Crystal	Symmetry	System	Functional	Remark	Result	observed
BiAuO3	Cmcm	-	DFT-r2SCAN	-	oxygen 2p occupation number per atom 5.0; occupied O 2p band center relative to the valence band maximum -3.72 eV	-
CoS	F-43m	-	MACE-MPA-0 (machine-learned potential)	-	volume per atom 14.9 A^3/atom	CoS (P63/mmc): volume 12.66 Å³/atom (diffraction)
NiAuIn2	P-3m1	(11-20) surface plane, thickness t = 6.2 Å	DFT-PBEsol	doubtful	density of states within about 0.2 eV of the Fermi energy 0.500 states/eV per atom	-
alpha-SrCN2	-	N_i center	DFT-HSE06	-	(1+/0) charge transition level above the VBM 2.05 eV; (1+/0) charge transition level below the CBM 2.79 eV; (0/1-) charge transition level above the VBM 2.68 eV; (0/1-) charge transition level below the CBM 2.15 eV; (1-/2-) charge transition level above the VBM 3.84 eV; (1-/2-) charge transition level below the CBM 1.00 eV	-
NbWMo2	P4/mmm	-	PET-OMAD-S (machine-learned potential)	-	volume per atom 15.9 A^3/atom	-
AgCuGeSe3	Cc	p-type carriers	r2SCAN + spin-orbit coupling	The undoped crystal's own electrons and holes change the coefficient by 10 μV/K or more up to 10¹⁹ per cm³ at 300 K, up to 10²⁰ at 600 K and up to 10²⁰ at 900 K, and the second set's often at heavier doping and lower temperature too. Those values, of which some even have their sign reversed, hang on the gap, and on giving electrons and holes the same relaxation time. r2SCAN usually makes a gap too narrow. HSE06 gives these bands a gap of 0.41 eV	absolute Seebeck coefficient S(T = 900 K) at doping level N = 1e+18 cm⁻³ -53 μV K⁻¹; absolute Seebeck coefficient S(T = 900 K) at doping level N = 1e+19 cm⁻³ -33 μV K⁻¹; absolute Seebeck coefficient S(T = 900 K) at doping level N = 1e+20 cm⁻³ 137 μV K⁻¹; absolute Seebeck coefficient S(T = 900 K) at doping level N = 1e+21 cm⁻³ 138 μV K⁻¹	-
MgPd7Sb2As2	I4/mmm	-	DFT-r2SCAN	-	unscreened intraband plasma energy 4.28 eV; lowest principal unscreened plasma frequency 3.28 eV; ħω of the lowest plasmon 14.38 eV; plasmonic FOM (−Re ε/Im ε) at 633 nm 0.54; αs (opaque sample) 32 %; luminous transmittance T_lum for a 10 nm thin film 23 %	-
Ba6Mg5Ag	Cmmm	-	DFT-r2SCAN	-	Ba 5d partial density of states at the Fermi level per eV per Ba atom 1.06; Ag 4d partial density of states at the Fermi level per eV per Ag atom 0.028	-
YZnAlGe2	P3m1	-	DFT-r2SCAN	-	formation enthalpy -0.52 eV per atom	-
SrMo(PO4)2	P-1	-	r2SCAN+U	-	minimum phosphorus–oxygen bond distance d_min 1.50 angstrom; minimum molybdenum–oxygen bond distance d_min 1.95 angstrom; minimum strontium–oxygen bond distance d_min 2.40 angstrom	-
rhombohedral beta-CuSCN	-	negative charge carriers (e⁻)	HSE06 + spin-orbit coupling	-	absolute Seebeck coefficient S(T = 600 K) at doping level N = 1e+18 cm⁻³ -778 μV K⁻¹; absolute Seebeck coefficient S(T = 600 K) at doping level N = 1e+19 cm⁻³ -579 μV K⁻¹; absolute Seebeck coefficient S(T = 600 K) at doping level N = 1e+20 cm⁻³ -381 μV K⁻¹; absolute Seebeck coefficient S(T = 600 K) at doping level N = 1e+21 cm⁻³ -189 μV K⁻¹	-
MnP-type IrSi	-	-	PET-OMAD-S (machine-learned potential)	-	Hill-averaged shear modulus GH 88.96 GPa; Young's modulus E in the Hill approximation 235.0 GPa; Poisson's ratio (Hill) 0.321; polycrystalline longitudinal sound velocity 5.074 km s⁻¹; shear sound speed (polycrystalline) 2.607 km s⁻¹; Debye temperature from elastic constants 360.9 K	-
Li2CN2	I4/mmm	interstitial Cu, in the growth that favours it most	r2SCAN with HSE06 band edges	-	formation energy at the VBM for charge state 0 3.83 eV; formation energy at the VBM for charge state -1 7.30 eV	-
ZrMoAl6	P4/mmm	-	DFT-r2SCAN	-	unit-cell parameter a 3.857 angstrom; c 8.609 angstrom	-
Ba2Rh	P-3m1	-	r2SCAN+rVV10	-	mean Bader atomic volume of barium 42.1 Å3; mean Bader atomic volume of rhodium 40.4 Å3	-
LaH2Br	R-3m	-	HSE06+BSE	doubtful	binding energy of the lowest Q = 0 exciton 0.540 eV; optical gap (lowest bright exciton) 3.178 eV; refractive index at 589 nm including excitonic effects 2.329	-
RbZnRuCl6	P312	-	DFT-HSE06	-	theoretical band gap 2.05 eV	-
Ba2Bi2CuMgF14	C2/c	-	r2SCAN+U	-	principal EFG component Vzz at the Mg site -1.91 ×10²¹ V/m²; EFG asymmetry parameter η at the Mg site 0.57; magnitude of CQ(Mg) 9.19 MHz; highest NQR transition frequency for Mg 2.61 MHz	-
RuO2(110) on an Y3TaO7(110) substrate	-	-	r2SCAN+rVV10 with HSE06 band edges	this method failed a lab check: a barrier's change between two metals on one substrate	electron Schottky barrier 3.29 eV; hole Schottky barrier 1.78 eV	-
InSn2Sb3	I4/mmm	-	r2SCAN+rVV10	-	unscreened intraband plasma energy 7.44 eV; lowest principal unscreened plasma frequency 7.17 eV; ħω of the lowest plasmon 14.31 eV; plasmonic FOM (−Re ε/Im ε) at 633 nm 1.0; αs (opaque sample) 19 %; luminous transmittance T_lum for a 10 nm thin film 13 %	-
Ti4CBi2	I4/mmm	-	DFT-r2SCAN	-	volume per atom 18.7 A^3/atom	-
Mg2YPd3	P4/mmm	-	r2SCAN+SOC	-	formation enthalpy -0.75 eV per atom	-
Mo3Fe8Ru	P3m1	-	DFT-r2SCAN	-	Mo 4d partial density of states at the Fermi level per eV per Mo atom 1.06; Fe 3d partial density of states at the Fermi level per eV per Fe atom 0.80; Ru 4d partial density of states at the Fermi level per eV per Ru atom 1.27	-
LaLu2Ga2	I4/mmm	-	DFT-PBEsol	-	volume per atom 25.1 A^3/atom	-